Calculations on corundum-type V2O3 (R-3c) with PBEsol (remark: doubtful) yield a volume of 9.4 A^3/atom. Experimentally, it has a volume of 9.91 Å³/atom (diffraction).
Calculations on Ba2AgB2Se6 (C2/m, #12) with PBEsol yield a volume of 25.4 A^3/atom.
With SevenNet-0+D3(BJ) (machine-learned potential), we obtain for CIF3 (Cmc21) (+0.75% biaxial strain in the (010) plane) a volume of 20.1 A^3/atom.
With r2SCAN, we obtain for uranium molybdenum boride (UMoB4) (Pbam, #55) a volume of 10.6 A^3/atom.